Computed values

According to r2SCAN meta-GGA, LiBaBS3 (P2_1/c, monoclinic) has a mean Bader charge (Li) of 0.89 e, a mean Bader charge (Ba) of 1.55 e, a mean Bader charge (B) of 1.75 e and a mean Bader charge (S) of -1.39 e.

At the r2SCAN meta-GGA level, Zr4SiC2S (P-6m2, hexagonal) shows an interband ε2 (3 eV) of 11 and an interband ε2 (5 eV) of 8.1.

At the r²SCAN+SOC level, 9R-BaRuO3 (R-3m) (-1.2% uniaxial strain along [11-20]) shows a theoretical band gap of 0.00 eV.

According to r2SCAN meta-GGA, CuCrS2 (R3m) (at 300 K) has a cubic forces at classical thermal displacements percent of harmonic of 20, a four phonon percent of heat carrying phonons scattering of 20 and a tunnelling percent of conductivity of 7.

According to r2SCAN meta-GGA, Ag2MoO4 (Fd-3m) has an energy of formation of -1.31 eV per atom. In experiments on it, the formation enthalpy is -840.9 kJ/mol.

At the HSE06 hybrid DFT level, Ce on La's site in amorphous La2O3 (mean over sites) (remark: this method missed its lab check; a learned potential made the glass) shows a vertical level above valence band (charge +1 to 0) of 4.06 eV, a vertical level below conduction band (charge +1 to 0) of 0.70 eV, a vertical level above valence band (charge 0 to +1) of 1.32 eV and a vertical level below conduction band (charge 0 to +1) of 3.44 eV.

At the r²SCAN with HSE06 band edges level, a N-on-O substitution (N(O)) in La3CoWO6S3 (P6_3/m, hexagonal) (remark: further charges may be stable) shows a zero phonon line (electron capture at charge 0) of 1.48 eV, a relaxation energy (electron capture at charge 0) of 0.39 eV, a mean phonon energy (electron capture at charge 0) of 35 meV, a lower bound on the Huang Rhys factor (electron capture at charge 0) of 10.9, a classical barrier to nonradiative capture (electron capture at charge 0) of 0.76 eV and an emission peak if radiative (electron capture at charge 0) of 1.09 eV.

According to r2SCAN meta-GGA, Lu3CmS6 (P2_1/m, monoclinic) has an energy above hull of 0.0 meV/atom, a cohesive energy of 5.77 eV/atom, a density of 7.16 g/cm³, a net moment of 0.00 μB per formula unit and a formation energy with spin-orbit coupling of -2.306 eV/atom.

According to r2SCAN meta-GGA, Ti11Co4Pt9 (P2/m, monoclinic) has an energy of formation of -0.80 eV per atom.

At the r2SCAN meta-GGA level, CdSiTeO6 (P-31c, trigonal) shows an energy above hull of 19 meV/atom, a cohesive energy of 4.57 eV/atom, a density of 5.90 g/cm³ and a formation energy with spin-orbit coupling of -1.773 eV/atom.

At the DFT (PBEsol) level, Ag2InGaTe4 (I-4, tetragonal) (at 2 GPa) shows a lowest optical phonon at the zone centre (negative if imaginary) of 23.73 cm⁻¹.

At the PET-MAD-S 1.6 (machine-learned potential) level, Zr3MoIn2C2 (P3m1) shows a bulk modulus of 120 GPa.